DFT results

Zr2CoGa2 [C2/m] was studied in r2SCAN, where its elastic constant C11 equals 225 GPa, its elastic constant C12 equals 86.3 GPa, its elastic constant C13 equals 62.3 GPa, its elastic constant C22 equals 176 GPa, its elastic constant C23 equals 119 GPa and its elastic constant C33 equals 192 GPa.

Within r2SCAN+U, NaLiCrCl6 [P312] is found to have a first-neighbor distance r(Cr–Cl) of 2.33 Å, a first-neighbor distance r(Li–Cl) of 2.51 Å and a first-neighbor distance r(Na–Cl) of 2.77 Å.

Within r2SCAN+U shifted to the HSE06 gap, monoclinic Ni3Mo2O8(TeO3) [C2/m] is found to have a threshold energy for direct absorption of 1 per micrometer of 4.07 eV, a computed absorption onset relative to the band gap of 0.22 eV, a threshold energy for direct absorption of 10 per micrometer of 4.37 eV, a direct optical absorption coefficient α at λ = 589 nm of 0.00 per μm and a η_max of an ideal 0.5 μm thick solar cell (direct transitions only) of 0.0 %.

Within r2SCAN, hexagonal LaNiP [P6_3/mmc] is found to have an unscreened Drude plasma energy of 2.86 eV, a minimum unscreened plasma energy over polarizations of 2.08 eV, a position of the lowest plasmon resonance of 14.63 eV, a solar absorptivity of the opaque material of 55 %, a visible light transmittance of a 10 nm film of 32 % and a spectral extent of optical hyperbolicity of 0.14 eV.

P63/mmc MoS2(0001) on P42/mnm MnO2(110) was studied in r2SCAN+rVV10 with HSE06 band edges, where its valence band offset Ev(MoS2) − Ev(MnO2) equals 1.11 eV and its conduction band offset Ec(MoS2) − Ec(MnO2) equals 0.779 eV.

Within HSE06, trigonal KAg3ZnC6N6 [P312] is found to have a computed band-gap energy of 3.86 eV.

Within r2SCAN, the (001) face of triclinic CaCO3 [P-1] (terminated by O over O and CaC, from the bulk band edges) is found to have a surface IP of 6.55 eV.

pyrochlore Gd2Ru2O7 was studied in r2SCAN, where its computed smallest direct gap equals 0.34 eV.

Within r2SCAN+rVV10, R-3m Sr2NBr(0001) on Fm-3m CaS(100) is found to have a work of interfacial separation of 0.249 J/m^2, a shortest interatomic distance across the interface of 2.98 Å and an interfacial dipole energy of -0.204 eV.

melt-quenched amorphous Se-Ge-In (23 at.% Ge and 6 at.% In, balance Se) was studied in r2SCAN+rVV10 (remark: a learned potential made the glass), where its vibrational specific heat (harmonic, T = 500 K) equals 0.307 J/(g K) and its vibrational specific heat (harmonic, T = 600 K) equals 0.309 J/(g K).

Mg14ZrZn [P-6m2] was studied in r2SCAN, where its ωp equals 3.92 eV, its square root of the mean-square Fermi velocity equals 5.42 ×10⁵ m/s, its ρλ equals 19.5 ×10⁻¹⁶ Ω m², its lowest Drude plasma frequency equals 3.22 eV, its maximum plasma energy ħω_p equals 4.23 eV and its ρ0λ along the best axis equals 17.1 ×10⁻¹⁶ Ω m².

monoclinic MnFe2Zn6 [C2/m] was studied in r2SCAN, where its incompressibility equals 110 GPa.

monoclinic LiTcF5 [C2/c] was studied in r2SCAN, where its magnetization M equals 0.00 Bohr magnetons per atom.

Within r2SCAN, δ-Ni2Al3 (at a temperature of 300 K) (remark: metallic, and in good metals electrons carry most of the heat; the lattice part leaves out scattering by electrons, so may be too high) is found to have a carrier thermal conductivity at 300 K according to the Wiedemann–Franz law of 150 W m⁻¹ K⁻¹, a κ_lat (a axis) of 14 W m⁻¹ K⁻¹, a lattice contribution to the b-axis thermal conductivity of 14 W m⁻¹ K⁻¹ and a κ_lat (c axis) of 13 W m⁻¹ K⁻¹.

The (010) face of triclinic SrNi2(PO4)2 [P-1] (terminated by NiO over O, O, P and O) was studied in r2SCAN+U, where its computed electronic band gap of the surface equals 3.13 eV.

Within r2SCAN, rhombohedral CaPd2Zn [R-3m] is found to have a computed band-gap energy of 0.00 eV.

Fe3Co5Pd2 [P3m1] was studied in r2SCAN, where its formation energy from the elements equals 0.09 eV/atom.

Within r2SCAN+rVV10, Sb-121 Moessbauer spectrometry of monoclinic MgSbO2Br [P2_1/m] is found to have a Sb isomer shift relative to InSb of -5.88 mm/s, a quadrupolar coupling constant at the Sb nucleus of 12.70 mm/s, a Vzz at the Sb nucleus of -29.0 ×10²¹ V/m² and an asymmetry parameter of the electric field gradient at Sb of 0.21.

Within r2SCAN, orthorhombic Y2NiGaSn5 [Amm2] is found to have a magnetization M of 0.00 Bohr magnetons per atom.

Tl2CuPdF6 [I4/mmm] was studied in r2SCAN+U, where its Vzz at the Tl nucleus equals 2.58 ×10²¹ V/m², its asymmetry parameter of the electric field gradient at Tl equals 0.00, its Vzz at the Cu nucleus equals -23.0 ×10²¹ V/m², its asymmetry parameter of the electric field gradient at Cu equals 0.00, its Cu quadrupolar coupling constant CQ (absolute value) equals 123 MHz and its max. NQR freq. (Cu) equals 61.3 MHz.

Within r2SCAN+rVV10, monoclinic Zn2(SeO3)Cl2 [P2_1/c] is found to have a cell volume per atom of 18.1 Å³/atom. Experimentally, it has a volume of 18.55 Å³/atom (123 K, diffraction).

the a-ZrO2/crystalline Zr3Pb interface was studied in r2SCAN (remark: a learned potential made the glass; this method failed its lab check), where its effective work function equals 3.615 eV.

Within PBEsol, monoclinic InAl2GaAs2P2 [Cm] is found to have a computed band-gap energy of 0.83 eV.

Within PBEsol, TiV2Ir [F-43m] is found to have an electronic DOS in a window of about ±0.4 eV centered on the Fermi energy of 0.808 states/eV per atom.